{"formula": "AgMnSbBr6", "sg": "P312", "xc": "r2SCAN+U+rVV10", "calculated density [g/cm3]": 4.89, "energy above the lowest-energy combination of other phases [meV atom⁻¹]": 25}
{"formula": "hexagonal La2O3", "sg": "P-3m1", "case": "at 8 GPa", "experimental value": "La2O3 (hexagonal, P-3m1) at ambient pressure: band gap = 5.8 eV", "xc": "GW (G0W0@PBE)", "calculated Eg [eV]": 5.50}
{"formula": "BeSiSe3", "sg": "P42/mnm", "xc": "r2SCAN+rVV10", "calculated density [g/cm3]": 4.15, "energy above the lowest-energy combination of other phases [meV atom⁻¹]": 22, "cohesive energy Ec [eV per atom]": 4.02}
{"formula": "CdGeAsP", "sg": "I212121", "xc": "HSE06", "calculated minimum direct band gap [eV]": 1.06}
{"formula": "InAlN2", "sg": "P3m1", "case": "+0.8% (0001) biaxial strain", "xc": "AM05", "volume [Å^3/atom]": 13.2}
{"formula": "wurtzite AlN", "sg": "P63mc", "case": "+1.5% uniaxial strain along [11-20]", "experimental value": "unstrained AlN (2H, P63mc): band gap = 6.2 eV (direct)", "xc": "LDA (VWN)", "calculated Eg [eV]": 4.08}
{"formula": "AgTe3", "sg": "Im-3m", "xc": "MACE-MPA-0 (machine-learned potential)", "longitudinal sound speed in the polycrystalline material [km/s]": 3.224, "polycrystalline shear wave velocity [km/s]": 1.661, "Debye temperature from elastic wave velocities [K]": 180.3}
{"formula": "In2NAs", "sg": "P3m1", "case": "cadmium incorporated on the indium sublattice (site 3 of 6), 5.56% Cd substitution", "xc": "GGA-PBEsol", "length of lattice vector a [angstrom]": 3.861, "unit-cell edge length c [angstrom]": 19.67, "mean dopant-site bond length (CN = 4) [angstrom]": 2.360, "change in average atomic volume [%]": -0.306}
{"formula": "HfNbSb", "sg": "Pnma", "xc": "r²SCAN", "calculated density [g/cm3]": 10.58, "energy above the lowest-energy combination of other phases [meV atom⁻¹]": -9, "cohesive energy Ec [eV per atom]": 5.60, "density of states at the Fermi level [per eV per atom]": 0.45}
{"formula": "AlSb", "experimental value": "volume = 28.86 Å³/atom (diffraction)", "xc": "PET-OMat-S (machine-learned potential)", "volume [Å^3/atom]": 30.2}
{"formula": "La2FeGe6", "sg": "Amm2", "xc": "r²SCAN", "largest site-resolved magnetic moment [μ_B]": 2.20, "saturation magnetic polarisation Js [T]": 0.00, "absolute spin polarisation at the Fermi level [%]": 0.0, "magnetic energy difference ΔE = E_other − EFM (lowest-energy other order) [meV per magnetic atom]": -19}
{"formula": "CdZnS2", "sg": "P-4m2", "case": "-1% biaxial strain in the (110) plane", "xc": "GGA-PBE", "static dielectric constant κ": 9.8}
{"formula": "InSnTe", "sg": "R-3m", "xc": "vdW-DF3-opt2", "calculated Eg [eV]": 0.00}
{"formula": "TiSi2C3", "sg": "I-4m2", "case": "-1% (001) biaxial strain", "xc": "GGA-PBEsol", "lowest optical-branch frequency at the BZ center (negative for an imaginary mode) [cm-1]": 203.8, "average lattice thermal conductivity at 300 K [W/(m·K)]": 97.23, "lattice thermal conductivity κ⊥ (normal to c) at 300 K [W/(m·K)]": 122.2, "average lattice thermal conductivity of the isotopically pure crystal at 300 K [W/(m·K)]": 106.5}
{"formula": "ScNbO3F2", "sg": "Pc", "xc": "HSE06", "calculated Eg [eV]": 4.43}
{"formula": "Mg2NiSi", "sg": "P63/mmc", "case": "(0001) surface, no spin", "xc": "r²SCAN", "electron work function [eV]": 2.51}